First-principles data

[SevenNet-l3i5 (machine-learned potential)] AcAgO6Te in P312: V/N = 15.2 Å3/atom
[HSE06] BaCaPb2Cl8 in Pmmm: calculated direct band gap = 4.27 eV, calculated energy gap including spin-orbit interaction = 3.78 eV, calculated smallest direct gap including spin–orbit coupling (SOC) = 3.78 eV
[HSE06] α-NiS in P63/mmc (remark: without LO-TO splitting): highest optical phonon frequency at Γ = 281 cm⁻¹ [experiment: NiS (R3m): highest zone-centre phonon = 370 cm⁻¹ (Raman)]
[HSE06] AgHfNb, (100)-cut slab, ≈8 Å thick, Ag → Li substitution at the outermost Ag sites: electronic density of states near the Fermi level (within about 0.2 eV) = 0.619 states/eV per atom
[r2SCAN] InSnF5 in Immm: minimum In–F interatomic distance = 2.05 angstrom, minimum Sn–F interatomic distance = 2.28 angstrom
[r²SCAN+rVV10] zircon-type CaCrO4(101) covered by cubic YZn(110): shortest nearest-neighbor distance across the interface = 2.03 angstrom, dipole potential step across the interface = -2.83 eV
[r²SCAN+rVV10] a-(SnO2)0.601(Ga2O3)0.252(In2O3)0.147 (remark: a learned potential made the glass; this method failed its lab check; its conductivities tend to be low): thermal conductivity (Allen-Feldman, 300 K) = 0.814 W/(m·K), heat diffusivity at 300 K = 0.327 mm²/s
[r2SCAN] Mn2Na3S6U in C2/m: m_h* at 3° from [101] = 2.9 mₑ, effective hole mass parallel to b = 3.0 mₑ, m_h* at 7° from [10−1] = 10 mₑ
[r2SCAN] Al2Ca3Se6 in R3: static k value = 8.8
[PBEsol] AlCu14Mn in P4/mmm: frequency of the lowest Γ-point optical mode (negative values denote imaginary frequencies) = 106.9 cm⁻¹
[r²SCAN+rVV10 with HSE06 band edges] 2D heterostructure WSSe/SnSe2 (remark: unreliable, as it has next to no gap; this method failed a lab check: barrier for holes): valence-band offset (bottom layer minus the top layer) = -1.25 eV
[r²SCAN+rVV10] FeC6H2O4N2·2H2O in P-1: V/N = 9.1 Å3/atom [experiment: volume = 9.85 Å³/atom (293 K, diffraction)]
[r2SCAN] Bi6O12Sb in R-3: bandwidth of hyperbolic dispersion = 0.00 eV, average imaginary part of the interband relative permittivity (800–2500 nm) = 1.7
[r2SCAN] CrNi5As in P4/mmm: net magnetization = 0.45 μB per atom
[HSE06] Mg6MnO8 in Fm-3m: net magnetization = 0.00 μB per atom
[r2SCAN] Ag2AlIn in Pmm2: average Bader volume of Ag = 19.7 Å³, average Bader volume of In = 20.1 Å³, average Bader volume of Al = 14.2 Å³
[HSE06] hexagonal delafossite CuO2Sc: calculated direct band gap = 3.77 eV, density = 4.56 g/cm3, formation energy ΔE_cp relative to the most competing phases = -14 meV per atom [experiment: CuO2Sc (3-layer polytype, R-3m): optical gap = 3.88 eV (powder, UV-vis absorption spectra)]
[r²SCAN + SOC] CoCuS4Zr in Imma, conduction electrons (remark: The undoped crystal's own electrons and holes change the coefficient by 10 μV/K or more up to 10¹⁸ per cm³ at 300 K, up to 10²⁰ at 600 K and up to 10²⁰ at 900 K, and the second set's often at heavier doping and lower temperature too. Those values hang on the gap, and on giving electrons and holes the same relaxation time. r2SCAN usually makes a gap too narrow): maximum PF/τ at 300 K with a Seebeck coefficient of at least 100 μV/K in magnitude = 15 ×10¹⁰ W/(m K² s)
[BEEF-vdW] Ca2O3Zn in C2/m: V/N = 13.0 Å3/atom
[r2SCAN] CaLaNiAu in Amm2: V/N = 24.3 Å3/atom
[r2SCAN] Ag3CoLa2Si4 in C222 (remark: not the ground state): density = 6.776 g/cm3, avg. NN distance r_NN = 2.608 angstrom, lattice parameter a = 6.043 angstrom, b lattice parameter = 10.38 angstrom, c = 6.040 angstrom, average nearest-neighbor distance around Ag (CN = 4) = 2.595 angstrom
[r²SCAN+U] CoPO4 in I-4: E above hull = 63 meV per atom, density = 2.78 g/cm3
[r²SCAN+rVV10] cubic Xe(100) covered by rhombohedral CuGaO2(01-12): W_sep = 0.223 J/m², shortest nearest-neighbor distance across the interface = 3.41 angstrom, dipole potential step across the interface = 0.358 eV
[r2SCAN] Al3Co4Sc in P4/mmm: minimum Co–Al interatomic distance = 2.48 angstrom, minimum Sc–Co interatomic distance = 2.57 angstrom
[r²SCAN+rVV10] Fm-3m LiBr(110) on C2/c Nb2O5(100): W_sep = 0.51 J/m², shortest nearest-neighbor distance across the interface = 1.91 angstrom, dipole potential step across the interface = 0.59 eV
[r2SCAN] AsNi4 in I4/m: bare Drude plasma energy = 4.78 eV, smallest principal value of unscreened ħω_p = 4.68 eV, energy of the lowest plasmon mode = 18.60 eV, plasmonic figure of merit −ε′/ε″ at 633 nm = 0.40, solar absorptivity of the opaque material = 37 %, visible light transmission (VLT) through a 10 nm film = 30 %
[r2SCAN] ScSnNbO6 in P42nm: Sc-projected mean phonon frequency = 270 cm⁻¹, Sn-projected mean phonon frequency = 205 cm⁻¹, Nb-projected mean phonon frequency = 237 cm⁻¹, O-projected mean phonon frequency = 440 cm⁻¹
[r²SCAN+rVV10 with HSE06 band edges] 2D heterostructure MoxW1−xSe2 (x = 0.25)/PtSe2 (remark: this method failed a lab check: barrier for holes): valence-band offset (bottom layer minus the top layer) = -0.472 eV
[r²SCAN+U] Co2F8MgPb in P2/m: minimum Mg–F interatomic distance = 1.98 angstrom, minimum Co–F interatomic distance = 2.00 angstrom, minimum Pb–F interatomic distance = 2.37 angstrom
[the study of a defect (r²SCAN+rVV10, against HSE06's band edges)] Ge4Se6Si in Cc, Ga_Si defect: formation energy of the defect with the Fermi level at mid-gap, under growth conditions that favour it = -0.30 eV
[PET-OMAD-S (machine-learned potential)] BeCdSb4Sn2 in I-4: V/N = 30.6 Å3/atom
[r²SCAN+rVV10] 2H-MoS2 in P63/mmc: phonon free energy F_ph(50 K) = 55 meV per atom, phonon free energy F_ph(100 K) = 54 meV per atom, phonon free energy F_ph(200 K) = 45 meV per atom, phonon free energy F_ph(298 K) = 27 meV per atom, phonon free energy F_ph(600 K) = -64 meV per atom, phonon free energy F_ph(1000 K) = -243 meV per atom